[DFT (r2SCAN)] orthorhombic niobium nitride Nb₃N (C222₁): modulus of rigidity = 81 GPa, tensile modulus = 216 GPa
[DFT (r2SCAN)] tetragonal intermetallic Hf₄FeZn₃ (P4/mmm): modulus of rigidity = 55.8 GPa, tensile modulus = 146 GPa, Poisson ratio = 0.31, volumetric mass density = 11.6 g/cc, K = 127 GPa, A^U = 0.72
[DFT (r2SCAN)] orthorhombic uranium platinum germanide UPtGe (Pnma): modulus of rigidity = 52.3 GPa, tensile modulus = 137 GPa, Poisson ratio = 0.31, volumetric mass density = 13.9 g/cc, K = 113 GPa, A^U = 0.42
[DFT (r2SCAN)] monoclinic gadolinium aluminum germanide Gd₂AlGe₆ (C2/m): modulus of rigidity = 45.0 GPa, tensile modulus = 114 GPa, Poisson ratio = 0.26, volumetric mass density = 7.01 g/cc, K = 80.5 GPa, A^U = 0.50
[DFT (r2SCAN)] tetragonal intermetallic YPt₂Zn₄ (P4₂/mnm): modulus of rigidity = 30 GPa, tensile modulus = 83 GPa
[DFT (r2SCAN)] BaBi7Ti6O24 (P1): modulus of rigidity = 53.5 GPa, tensile modulus = 133 GPa, Poisson ratio = 0.24, volumetric mass density = 7.57 g/cc, K = 83.6 GPa, A^U = 0.59
[r2SCAN+rVV10] monoclinic C₁₄H₁₂MnN₂O₆ (P2₁/c): modulus of rigidity = 10.9 GPa, tensile modulus = 28.4 GPa, Poisson ratio = 0.30, volumetric mass density = 1.72 g/cc, K = 11.3 GPa, A^U = 17
[r2SCAN+rVV10] rhombohedral Ce₂(C₃H₂O₆)₃·6H₂O (R32): modulus of rigidity = 14.0 GPa, tensile modulus = 37.4 GPa, Poisson ratio = 0.34, volumetric mass density = 2.32 g/cc, K = 37.4 GPa, A^U = 1.8
[DFT (r2SCAN)] hexagonal intermetallic MgNi₂Sn (P6₃/mmc): modulus of rigidity = 61.3 GPa, tensile modulus = 158 GPa, Poisson ratio = 0.29, volumetric mass density = 7.28 g/cc, K = 122 GPa, A^U = 0.41
[DFT (r2SCAN)] orthorhombic lanthanum nickel germanide La₂Ni₂Ge (Immm): modulus of rigidity = 24.7 GPa, tensile modulus = 67.7 GPa, Poisson ratio = 0.37, volumetric mass density = 7.69 g/cc, K = 86.2 GPa, A^U = 0.93
[r2SCAN+rVV10] Sr2CuAsP (Pmmn): modulus of rigidity = 26.5 GPa, tensile modulus = 68.5 GPa, Poisson ratio = 0.29, volumetric mass density = 4.58 g/cc, K = 54.7 GPa, A^U = 1.5
[DFT (r2SCAN)] orthorhombic Au₂S (gold(I) sulfide) (Cmcm): modulus of rigidity = 11.2 GPa, tensile modulus = 31.7 GPa, Poisson ratio = 0.42, volumetric mass density = 9.88 g/cc, K = 62.2 GPa, A^U = 12; vs lab value: Au2S (cubic cuprite-type, Pn-3m): bulk modulus = 16.4 GPa (powder, 300 K, diamond-anvil cell synchrotron XRD); Au2S (cubic, Pn-3m): density = 11 g/cm³ (298 K)
[DFT (r2SCAN)] tetragonal intermetallic Nb₂CoPd₅ (P-4m2): modulus of rigidity = 85 GPa, tensile modulus = 224 GPa
[DFT (r2SCAN)] hexagonal tantalum niobium carbide TaNb₂C₃ (P6₃/mmc): modulus of rigidity = 214 GPa, tensile modulus = 525 GPa
[r2SCAN+rVV10] tetragonal indium tin telluride InSn₂Te₄ (I-42d): modulus of rigidity = 17.4 GPa, tensile modulus = 43.5 GPa, Poisson ratio = 0.25, volumetric mass density = 6.06 g/cc, K = 28.6 GPa, A^U = 0.51
[DFT (r2SCAN)] PbCu2Te2S (Imm2): modulus of rigidity = 16 GPa, tensile modulus = 43 GPa
[DFT (r2SCAN)] Pb2OF2 (P42/nmc): modulus of rigidity = 18.3 GPa, tensile modulus = 46.5 GPa, Poisson ratio = 0.27, volumetric mass density = 8.08 g/cc, K = 33.1 GPa, A^U = 0.48; vs lab value: density = 8.16 g/cm³ (single crystal, measured density)
[DFT (r2SCAN)] Mn2Pd9Ag (P4/mmm): modulus of rigidity = 52.4 GPa, tensile modulus = 142 GPa, Poisson ratio = 0.35, volumetric mass density = 10.8 g/cc, K = 161 GPa, A^U = 1.2
[r2SCAN+U+rVV10] MnV5Cl12 (P-3m1): modulus of rigidity = 14 GPa, tensile modulus = 36 GPa
[r2SCAN+rVV10] La4PtAsTe2 (P2/m): modulus of rigidity = 27.2 GPa, tensile modulus = 71.3 GPa, Poisson ratio = 0.31, volumetric mass density = 7.17 g/cc, K = 62.0 GPa, A^U = 0.60
[DFT (r2SCAN)] Mg5CuGa2 (P63/mmc): modulus of rigidity = 33.3 GPa, tensile modulus = 83.4 GPa, Poisson ratio = 0.25, volumetric mass density = 3.45 g/cc, K = 55.6 GPa, A^U = 0.54
[DFT (r2SCAN)] orthorhombic lithium aluminum carbide LiAlC (Pnma): modulus of rigidity = 129 GPa, tensile modulus = 288 GPa
[DFT (r2SCAN)] rock-salt dysprosium monoselenide: modulus of rigidity = 35.6 GPa, tensile modulus = 94.3 GPa, Poisson ratio = 0.32, volumetric mass density = 8.52 g/cc, K = 89.3 GPa, A^U = 5.7
[DFT (r2SCAN)] orthorhombic zirconium oxide Zr₁₂O₁₃ (Amm2): modulus of rigidity = 127 GPa, tensile modulus = 317 GPa
[r2SCAN+rVV10] (H3O)2ZrF6 (C2/c): modulus of rigidity = 19.5 GPa, tensile modulus = 50.0 GPa, Poisson ratio = 0.28, volumetric mass density = 2.99 g/cc, K = 32.9 GPa, A^U = 2.8
[DFT (r2SCAN)] La3BeTiTe3S4 (P63): modulus of rigidity = 27 GPa, tensile modulus = 70 GPa
[r2SCAN+rVV10] antiperovskite K₃OI: modulus of rigidity = 15.9 GPa, tensile modulus = 38.9 GPa, Poisson ratio = 0.23, volumetric mass density = 2.99 g/cc, K = 23.6 GPa, A^U = 0.17
[DFT (r2SCAN)] CaPtGe (Imm2): modulus of rigidity = 43.7 GPa, tensile modulus = 114 GPa, Poisson ratio = 0.30, volumetric mass density = 8.61 g/cc, K = 91.7 GPa, A^U = 0.30
[r2SCAN+rVV10] InSeS (P21/c): modulus of rigidity = 18.3 GPa, tensile modulus = 46.9 GPa, Poisson ratio = 0.28, volumetric mass density = 4.84 g/cc, K = 34.6 GPa, A^U = 0.42
[r2SCAN+rVV10] triclinic C₇H₇IN₂O₃ (P-1): modulus of rigidity = 6.7 GPa, tensile modulus = 17.6 GPa, Poisson ratio = 0.31, volumetric mass density = 2.26 g/cc, K = 12.4 GPa, A^U = 16
[r2SCAN+U] monoclinic SrGeVO₅ (C2/c): modulus of rigidity = 40.2 GPa, tensile modulus = 109 GPa, Poisson ratio = 0.36, volumetric mass density = 4.84 g/cc, K = 127 GPa, A^U = 15
[DFT (r2SCAN)] CaBi2O5 (Pbca): modulus of rigidity = 40 GPa, tensile modulus = 104 GPa